Calculated properties

Calculations on a sheet of LaFI2 with LDA (VWN) yield a computed direct band gap of 2.580 eV. With PBEsol, we obtain for AgHg₂SScSe₃ (space group Cm) a computed direct band gap of 0.746 eV. Calculations on a two-dimensional (2D) nanosheet of ClScSe (space group Pmmn) (number of layers: 2) with HISS yield a computed direct band gap of 2.907 eV and a harmonic average of the effective mass of holes over crystal directions of 0.361 m_e. With PBEsol, we obtain for In4SiO8 (space group C2/m) a computed direct band gap of 1.397 eV. With PBEsol, we obtain for chalcostibite copper antimony disulfide (-2.4% biaxial strain parallel to (001), zero out-of-plane strain) a computed direct band gap of 1.129 eV. As measured, unstrained CuSbS2 (Pnma) has a smallest direct gap of 1.45 eV (powder, diffuse reflectance). With HSE06+D3(BJ), we obtain for Br₂GaI (space group C2/m) a computed direct band gap of 3.842 eV. With PBEsol+D3(BJ), we obtain for zinc blende magnesium selenide (space group F4̄3m) (shear strain of +1.12% between the [001] and [110] directions) a computed direct band gap of 2.625 eV. In experiments on unstrained MgSe (zinc blende, F-43m), the band gap is 4.05 eV (300 K). With HLE17, we obtain for MgGaAlSeSTe2 (space group P1) a computed direct band gap of 2.318 eV. Calculations on AlInN₂ (space group Pmc2₁) (ε_biax = -2.4% in the (010) plane) with HSE06 yield a computed direct band gap of 2.602 eV. Experiment gives Al0.5In0.5N (alloy, wurtzite, P63mc) an optical gap of 2.56 eV (film, sputtered on sapphire, degenerate n-type 10^20-10^21 cm-3, Burstein-Moss shifted). Calculations on the (010) facet of CsBr₃ (cesium tribromide) (space group Pnma) (13.1-Å-thick slab) with HSE06 yield a computed direct band gap of 3.500 eV. With HSE06, we obtain for Br₆CsSbSn (space group P312) a computed direct band gap of 3.280 eV. Calculations on the (010) facet of MgS₂Zn (space group Pnma) (5.5-Å-thick slab) with HSE06 yield a computed direct band gap of 3.066 eV. Calculations on the (010) facet of Sr₂YTaO₆ (strontium yttrium tantalate) (space group P2₁/c) (5.9-Å-thick slab) with r2SCAN yield a computed direct band gap of 3.644 eV. When bulk Sr2YTaO6 (P21/c) is measured, the band gap is 4.7 eV (powder, diffuse reflectance). Calculations on Al₈P₅Sb₃ (space group Amm2) with DD-r2SCANH yield a computed direct band gap of 1.596 eV. Calculations on ZrPtS4 (space group P2/m) (+2% biaxial strain in the (100) plane, other dimensions held) with LDA yield a computed direct band gap of 0.810 eV. With r2SCAN+D4, we obtain for a two-dimensional (2D) nanosheet of GaIn₃SSe₃ (space group Pmc2₁) (1-layer-thick film) a computed direct band gap of 2.152 eV. With PBEsol+U, we obtain for AgAlCuInSe₄ (space group I4̄) a computed direct band gap of 0.179 eV. With HSE06, we obtain for As₂Cs₄KRb (space group P6̄m2) (in the unit cell of Cs₄RbKSb₂) a computed direct band gap of 0.423 eV. Calculations on Cd₃HgSe₂Te₂ (space group Amm2) with MS0 yield a computed direct band gap of 0.215 eV. Calculations on Be₃HgTe₆Zn₂ (space group P3m1) with HSE06 yield a computed direct band gap of 1.684 eV. Calculations on InN₄ScY₂ (space group Cmmm) (uniaxially strained by -3% along [010], zero transverse strain) with optB88-vdW yield a computed direct band gap of 0.745 eV. Calculations on CH4 (space group I-43m) (at 1 GPa) with DD-r2SCANH yield a computed direct band gap of 12.70 eV. With HISS+SOC, we obtain for N₂PtY₂ (space group I4/mmm) (remark: doubtful) a computed direct band gap of 0.505 eV. With r2SCAN, we obtain for the (112̄0) facet of Ca₂N₂Sr (space group P3̄m1) (7.9-Å-thick slab) a computed direct band gap of 0.910 eV. Calculations on Pb3As2O8 (space group C2/m) (on the lattice of Pb3P2O8) with LAK yield a computed direct band gap of 4.158 eV. With ωB97X, we obtain for RbCdCl₃ (rubidium cadmium chloride) (space group P6₃/mmc) (ε_biax = +1.5% in the (101̄0) plane) a computed direct band gap of 9.599 eV. Calculations on C3H3BrN2S3 (space group P21/m) with mBEEF yield a computed direct band gap of 1.964 eV. Calculations on RbLaTl2Br6 (space group R3) with HSEsol yield a computed direct band gap of 4.849 eV. With PBEsol, we obtain for the (110) surface of K5HBr4 (space group I4/mmm) (13.0 Å film) a computed direct band gap of 3.092 eV. With HSE06, we obtain for Al₂Se₃ (aluminium selenide) (space group Imm2) a computed direct band gap of 2.493 eV. When Al2Se3 (defect wurtzite, P63mc) is measured, the band gap is 3.1 eV (300 K). With MN12-SX, we obtain for CaSc₂O₄ (calcium scandate) (space group Pnma) a computed direct band gap of 5.472 eV. With HISS+SOC, we obtain for the (100) facet of alpha-sodium monouranate (8.5-Å-thick slab) a computed direct band gap of 4.273 eV.